{"compound": "DyPd₂Cd", "space_group": "Fm-3m", "method": "a learned potential, quasi-harmonic to first order, at constant pressure, on a structure that the potential relaxed and DFT didn't", "constant-pressure heat capacity at 300 K from a machine-learning potential [J/(mol K)]": 100.4}
{"compound": "Cu", "method": "DFT (PBEsol)", "direction-averaged CLTE at 300 K [ppm/K]": 14.20, "overall Grueneisen parameter (T = 300 K)": 2.037, "constant-pressure heat capacity at 300 K [J/(mol K)]": 24.24, "S at 298.15 K [J/(mol K)]": 31.25, "experiment": "linear thermal expansion coefficient 16.5 10⁻⁶/K (298 K, CRC Handbook value), Grüneisen parameter 1.99 (ambient conditions), heat capacity 24.5 J/(mol K) (solid), standard entropy 33.15 J/(mol K) (native copper, 298 K)"}
{"compound": "w-BN", "space_group": "P6₃mc", "method": "DFT (PBE)", "lowest optical phonon frequency at Γ (imaginary shown as negative) [cm^-1]": 472.2, "direction-averaged CLTE at 300 K [ppm/K]": 1.823, "in-plane (⊥ c) coefficient of linear thermal expansion at 300 K [ppm/K]": 1.799, "linear expansion coefficient α∥c at 300 K [ppm/K]": 1.871, "overall Grueneisen parameter (T = 300 K)": 0.875, "constant-pressure heat capacity at 300 K [J/(mol K)]": 16.704, "experiment": "linear thermal expansion coefficient 2.7 10⁻⁶/K (wurtzite, 296 K), linear thermal expansion coefficient 2.3 10⁻⁶/K (wurtzite, in the basal plane, 300 K), linear thermal expansion coefficient 2.6 10⁻⁶/K (wurtzite, along c, 300 K), heat capacity 16.45 J/(mol K) (w-BN, wurtzite, 298.15 K, adiabatic calorimetry)"}
{"compound": "Rh", "method": "DFT (PBE)", "direction-averaged CLTE at 300 K [ppm/K]": 8.833, "overall Grueneisen parameter (T = 300 K)": 2.343, "constant-pressure heat capacity at 300 K [J/(mol K)]": 25.05, "S at 298.15 K [J/(mol K)]": 32.67, "experiment": "linear thermal expansion coefficient 8.5 10⁻⁶/K (electrodeposit), Grüneisen parameter 2.26 (at normal volume (V/V0 = 1)), heat capacity 25.4 J/(mol K) (293 to 373 K), standard entropy 31.5 J/(mol K) (298.15 K, evaluated compilation)"}
{"compound": "fluorite-type PtSn2", "space_group": "Fm-3m", "method": "PET-OMAD-S (machine-learned potential)", "lowest optical phonon frequency at Γ (imaginary shown as negative) [cm^-1]": 128.4, "direction-averaged CLTE at 300 K [ppm/K]": 12.75, "overall Grueneisen parameter (T = 300 K)": 1.961, "constant-pressure heat capacity at 300 K [J/(mol K)]": 74.64, "S at 298.15 K [J/(mol K)]": 132.69}
{"compound": "rock salt AgBr", "space_group": "Fm-3m", "system": "under 4 GPa", "method": "DFT (PBEsol)", "direction-averaged CLTE at 300 K [ppm/K]": 17.37, "overall Grueneisen parameter (T = 300 K)": 2.012, "constant-pressure heat capacity at 300 K [J/(mol K)]": 50.48, "S at 298.15 K [J/(mol K)]": 96.88, "experiment": "AgBr (Fm-3m) at ambient pressure: linear thermal expansion coefficient 33.8 10⁻⁶/K (single crystal, 300 K), Grüneisen parameter 2.28 (derived from expansion, compressibility and heat capacity), heat capacity 52.38 J/(mol K) (298 K), standard entropy 107.1 J/(mol K) (298.15 K, evaluated compilation)"}
{"compound": "LaNiO3", "space_group": "R-3c", "system": "double counting: following, kelvin: 600", "method": "PBEsol+DMFT at 600 K with no U on the anions, paramagnetic", "paramagnetic DMFT band gap [eV]": 0.0, "DMFT mass enhancement 1/Z": 2.2, "Sommerfeld coefficient γ per formula unit from DMFT [mJ/(mol K²)]": 9.9, "largest persistent on-site moment along one axis in the paramagnetic DMFT solution [Bohr magnetons]": 0.5, "largest equal-time local moment ⟨m_z²⟩^(1/2) from dynamical mean-field theory (DMFT) [Bohr magnetons]": 1.33, "experiment": "LaNiO3 (R-3c): band gap 0 eV (a metal, no gap), Sommerfeld coefficient 11.7 mJ/(mol K²) (on a single crystal)"}
{"compound": "LiDyS2", "space_group": "P63mc", "method": "PBEsol, harmonic, at constant volume", "constant-volume heat capacity at 298 K (PBEsol, harmonic approximation) [J/(mol K)]": 92.0}
{"compound": "KF", "space_group": "Fm-3m", "method": "DFT (PBEsol)", "direction-averaged CLTE at 300 K [ppm/K]": 32.60, "overall Grueneisen parameter (T = 300 K)": 1.581, "constant-pressure heat capacity at 300 K [J/(mol K)]": 49.40, "S at 298.15 K [J/(mol K)]": 66.34, "experiment": "linear thermal expansion coefficient 31.2 10⁻⁶/K (rocksalt, 293 K), Grüneisen parameter 1.45 (298 K, thermal expansion), heat capacity 49.04 J/(mol K) (298 K), standard entropy 67 J/(mol K) (298 K)"}
{"compound": "rutile OsO₂", "system": "under 5 GPa", "method": "DFT (PBEsol)", "lowest optical phonon frequency at Γ (imaginary shown as negative) [cm^-1]": 153.6, "direction-averaged CLTE at 300 K [ppm/K]": 1.610, "overall Grueneisen parameter (T = 300 K)": 0.557, "constant-pressure heat capacity at 300 K [J/(mol K)]": 53.79, "S at 298.15 K [J/(mol K)]": 51.60, "experiment": "OsO2 (P42/mnm) at ambient pressure: standard entropy 12.4 cal/(mol K) (298 K); OsO2 (rutile, P42/mnm) at ambient pressure: linear thermal expansion coefficient 0 10⁻⁶/K (along c, 298 K); OsO2 (tetragonal, P42/mnm) at ambient pressure: heat capacity 57.09 J/(mol K) (298 K)"}
{"compound": "ordered InSb₀.₅P₀.₅", "space_group": "P-4m2", "method": "PET-OMAD-S (machine-learned potential)", "direction-averaged CLTE at 300 K [ppm/K]": 5.857, "overall Grueneisen parameter (T = 300 K)": 0.686, "constant-pressure heat capacity at 300 K [J/(mol K)]": 47.22, "S at 298.15 K [J/(mol K)]": 77.32}
{"compound": "Rh₃Te₄", "space_group": "C2/m", "system": "element: Te", "method": "a learned potential, harmonic, at constant volume, on a structure that the potential relaxed and DFT didn't", "harmonic phonon heat capacity at 298 K calculated with a machine-learned potential [J/(mol K)]": 167.3}
{"compound": "delafossite LaCuO₂", "method": "r²SCAN, harmonic", "upper-to-lower edge frequency ratio of the lowest phonon band gap (r2SCAN, 1 if no gap)": 1.37, "zero-point energy EZP from r2SCAN phonons [meV/atom]": 49.9, "r²SCAN-calculated S_vib at 298 K [J/(mol K)]": 110.8, "molar heat capacity at constant volume at 298 K (harmonic, r²SCAN) [J/(mol K)]": 84.0}
{"compound": "rock-salt BaO", "space_group": "Fm-3m", "system": "at 3 GPa", "method": "DFT-LDA", "direction-averaged CLTE at 300 K [ppm/K]": 8.892, "overall Grueneisen parameter (T = 300 K)": 1.361, "constant-pressure heat capacity at 300 K [J/(mol K)]": 47.02, "S at 298.15 K [J/(mol K)]": 68.30, "experiment": "BaO (Fm-3m) at ambient pressure: linear thermal expansion coefficient 17.8 10⁻⁶/K (mean), standard entropy 70.4 J/(mol K) (298 K); BaO (rock salt, Fm-3m) at ambient pressure: Grüneisen parameter 1.555 (280 K), heat capacity 47.28 J/(mol K) (298 K)"}
{"compound": "BeB₂O₄", "space_group": "Cc", "method": "r²SCAN, harmonic", "upper-to-lower edge frequency ratio of the lowest phonon band gap (r2SCAN, 1 if no gap)": 1, "zero-point energy EZP from r2SCAN phonons [meV/atom]": 130.8, "r²SCAN-calculated S_vib at 298 K [J/(mol K)]": 44.8}
{"compound": "cubic Laves phase LuAl₂", "method": "DFT (PBEsol)", "lowest optical phonon frequency at Γ (imaginary shown as negative) [cm^-1]": 110.2, "direction-averaged CLTE at 300 K [ppm/K]": 11.64, "overall Grueneisen parameter (T = 300 K)": 1.515, "constant-pressure heat capacity at 300 K [J/(mol K)]": 70.71, "S at 298.15 K [J/(mol K)]": 91.14}
{"compound": "2H-AgInO2", "space_group": "P63/mmc", "method": "PET-OMAD-S (machine-learned potential)", "lowest optical phonon frequency at Γ (imaginary shown as negative) [cm^-1]": 26.08, "direction-averaged CLTE at 300 K [ppm/K]": 7.117, "in-plane (⊥ c) coefficient of linear thermal expansion at 300 K [ppm/K]": 10.34, "linear expansion coefficient α∥c at 300 K [ppm/K]": 0.679, "overall Grueneisen parameter (T = 300 K)": 1.051, "constant-pressure heat capacity at 300 K [J/(mol K)]": 83.24}
{"compound": "NaAuSn", "space_group": "Pnma", "method": "PBEsol, quasi-harmonic to first order, at constant pressure, with the electrons' part, if any", "heat capacity at constant pressure at 300 K by PBEsol [J/(mol K)]": 75.6}
{"compound": "LiBaBi", "space_group": "P6₃/mmc", "method": "DFT (PBEsol)", "S at 298.15 K [J/(mol K)]": 130.59}
{"compound": "Ca₂InN", "space_group": "Cmcm", "method": "PBEsol with the coupling to phonons", "γ [mJ/(mol K²)]": 5.09, "experiment": "Sommerfeld coefficient 4.24 mJ/(mol K²) (below 1.2 K, from the heat capacity, on a polycrystal)"}
{"compound": "ordered Cd₀.₇₅Hg₀.₂₅Se", "space_group": "P-43m", "method": "DFT-LDA", "direction-averaged CLTE at 300 K [ppm/K]": 2.463, "overall Grueneisen parameter (T = 300 K)": 0.295, "constant-pressure heat capacity at 300 K [J/(mol K)]": 48.12, "S at 298.15 K [J/(mol K)]": 87.70}
{"compound": "LaZn", "space_group": "Pm-3m", "system": "under 2 GPa", "method": "DFT (PBEsol)", "direction-averaged CLTE at 300 K [ppm/K]": 9.115, "overall Grueneisen parameter (T = 300 K)": 0.969, "constant-pressure heat capacity at 300 K [J/(mol K)]": 50.64, "S at 298.15 K [J/(mol K)]": 94.18}
{"compound": "LiLa₂PO₆", "space_group": "C2", "method": "a learned potential, harmonic, on a structure that the potential relaxed and DFT didn't", "ω_upper/ω_lower of the lowest phonon gap (MLIP, 1 if none)": 1.35, "EZP (ML potential) [meV/atom]": 78.4, "harmonic lattice entropy at 298 K from ML force field phonons [J/(mol K)]": 180}
{"compound": "BaOs2Sb2", "space_group": "I4/mmm", "system": "element: Sb", "method": "r²SCAN+rVV10, harmonic", "upper-to-lower edge frequency ratio of the lowest phonon band gap (r2SCAN, 1 if no gap)": 1.25, "zero-point energy EZP from r2SCAN phonons [meV/atom]": 24.3, "r²SCAN-calculated S_vib at 298 K [J/(mol K)]": 205.0, "Sb phonon band center from r2SCAN [cm^-1]": 165, "⟨F⟩_Sb (r²SCAN) [N/m]": 225, "one-dimensional root-mean-square displacement of antimony at 0 K from r2SCAN [angstrom]": 0.0349}